PBEsol+DMFT predicts that Ni2Cu2Al3(11-20) (space group R3m) (t_film = 4.0 Å) has an electronic heat capacity coefficient γ of 21.574 mJ/(mol K²).

r²SCAN gives Sc2HfIr3 (space group Cmmm) an energy above hull of 11 meV/atom, a cohesive energy of 7.05 eV/atom, a states at Fermi level of 0.30 per eV per atom, an unenhanced Sommerfeld coefficient of 4.26 mJ/(mol K²), a density of 13.85 g/cm³ and a formation energy with spin-orbit coupling of -1.075 eV/atom.

r²SCAN gives IrZn7 (space group Fm-3m) an energy above hull of 74 meV/atom, a cohesive energy of 2.29 eV/atom, a states at Fermi level of 0.37 per eV per atom, an unenhanced Sommerfeld coefficient of 7.04 mJ/(mol K²), a density of 9.80 g/cm³ and a formation energy with spin-orbit coupling of -0.112 eV/atom.

PBEsol+DMFT gives ordered Ge0.5Si0.5NbSb (space group P-4m2) an electronic heat capacity coefficient γ of 1.620 mJ/(mol K²).

r²SCAN gives ecandrewsite (zinc metatitanate) (ZnTiO3) an isochoric heat capacity (50 K) of 11.5 J/(mol K), an isochoric heat capacity (100 K) of 36.0 J/(mol K), an isochoric heat capacity (200 K) of 74.5 J/(mol K), an isochoric heat capacity (298 K) of 95.0 J/(mol K), an isochoric heat capacity (600 K) of 115.5 J/(mol K) and an isochoric heat capacity (1000 K) of 121.5 J/(mol K).

PBEsol+DMFT predicts that V2Ni3(001) (space group Cmcm) (t_film = 6.1 Å) has an electronic heat capacity coefficient γ of 36.050 mJ/(mol K²).

r²SCAN, harmonic predicts that ZnWN2 (space group P63mc) has a ratio of the lowest phonon gap's upper edge to its lower (1 if there is no gap) by r2SCAN of 1.04, a zero-point energy by r2SCAN of 73.4 meV per atom and a vibrational entropy at 298 K by r2SCAN of 73.2 J/(mol K).

r²SCAN predicts that LaMgIr2Ga2 (space group P-3m1) has an energy above hull of 2 meV/atom, a cohesive energy of 4.98 eV/atom, a states at Fermi level of 0.32 per eV per atom, an unenhanced Sommerfeld coefficient of 4.56 mJ/(mol K²), a density of 9.98 g/cm³ and a formation energy with spin-orbit coupling of -0.707 eV/atom.

PET-OMAD-S (machine-learned potential) gives half-Heusler ScPtSb (space group F-43m) a mean linear thermal expansion coefficient at 300 K of 8.541 10⁻⁶/K, a mean Grüneisen parameter at 300 K of 1.540, a heat capacity at constant pressure at 300 K of 71.79 J/(mol K) and an entropy at 298.15 K of 105.48 J/(mol K).

PBEsol+DMFT gives YFeIn (space group C2/m) (at 4 GPa) an electronic heat capacity coefficient γ of 14.550 mJ/(mol K²).

PET-OMat, by thermodynamic integration predicts that fluorite-type cobalt disilicide (CoSi2) (space group Fm-3m) has a melting point by a universal potential of 1655 K, a heat of fusion by a universal potential of 94.8 kJ/mol and a change of volume on melting by a universal potential of 3.8 %. As measured, it has a melting point of 1599 K.

r²SCAN gives YAu2Zn (space group R-3m) an energy above hull of 48 meV/atom, a cohesive energy of 3.79 eV/atom, a states at Fermi level of 0.48 per eV per atom, an unenhanced Sommerfeld coefficient of 4.48 mJ/(mol K²), a density of 11.44 g/cm³ and a formation energy with spin-orbit coupling of -0.700 eV/atom.

r²SCAN predicts that Co2NiSi (space group I-4m2) has an energy above hull of 75 meV/atom, a cohesive energy of 4.94 eV/atom, a states at Fermi level of 0.73 per eV per atom, an unenhanced Sommerfeld coefficient of 6.88 mJ/(mol K²) and a density of 8.09 g/cm³.

harmonic phonons in HSE06 (as a correction to r²SCAN's) predicts that huntite-type neodymium gallium borate (NdGa3(BO3)4) has a vibrational entropy at 298 K by HSE06 of 292 J/(mol K), a harmonic heat capacity at 298 K by HSE06 of 310 J/(mol K), a ratio of the lowest phonon gap's upper edge to its lower (1 if there is no gap) by HSE06 of 1.18, a highest phonon at Γ without the LO shift by HSE06 of 1359 cm⁻¹, a most imaginary phonon (negative, or 0 if there is none) by HSE06 of 0 cm⁻¹ and a lowest optical phonon at Γ (negative if imaginary) by HSE06 of 29 cm⁻¹. Experiment gives it a highest zone-centre phonon of 1333 cm⁻¹ (powder, IR absorption in KBr).

r²SCAN predicts that Mg3HfIr4 (space group P4/mmm) has an energy above hull of 9 meV/atom, a cohesive energy of 5.65 eV/atom, a states at Fermi level of 0.32 per eV per atom, an unenhanced Sommerfeld coefficient of 6.00 mJ/(mol K²), a density of 13.8 g/cm³ and a formation energy with spin-orbit coupling of -0.628 eV/atom.

r²SCAN gives SrZnGa3 (space group I4mm) an energy above hull of 4 meV/atom, a cohesive energy of 2.81 eV/atom, a states at Fermi level of 0.30 per eV per atom, an unenhanced Sommerfeld coefficient of 3.50 mJ/(mol K²) and a density of 5.89 g/cm³.